First-principles data

| Compound | Symmetry | Case | Method | Result | experiment |
|---|---|---|---|---|---|
| Sc-Os-Ir compound ScOsIr6 | No. 225 | - | PBEsol | density 20.16 g/cm³; states at Fermi level 0.75 per eV per atom | - |
| niobium monoboride | No. 194 | - | r2SCAN | density 7.25 g/cm³; energy above competing phases 200 meV/atom; cohesive energy 6.96 eV/atom; states at Fermi level 0.30 per eV per atom | NbB (δ, CrB type, Cmcm): density 7570 kg/m³ |
| theta-tantalum nitride | - | at 6 GPa | r2SCAN | lattice constant a 2.919 Å; lattice constant c 2.871 Å; density 15.28 g/cm³; mean distance to the nearest neighbour 2.214 Å; shortest distance from Ta to its first shell of neighbours 2.214 Å; longest distance from Ta to its first shell of neighbours 2.214 Å | TaN (P-6m2) at ambient pressure: a = 2.938, c = 2.883 Å (diffraction); TaN (hexagonal, P-62m) at ambient pressure: density 14.1 g/cm³ (directly measured, not X-ray density) |
| sodium bismuth titanate | No. 4 | - | r2SCAN | density 5.95 g/cm³; cohesive energy 5.62 eV/atom | Na0.5Bi0.5TiO3 (alloy, rhombohedral perovskite, R3c): density 6.01 g/cm³ (ceramic, X-ray density, powder XRD Rietveld) |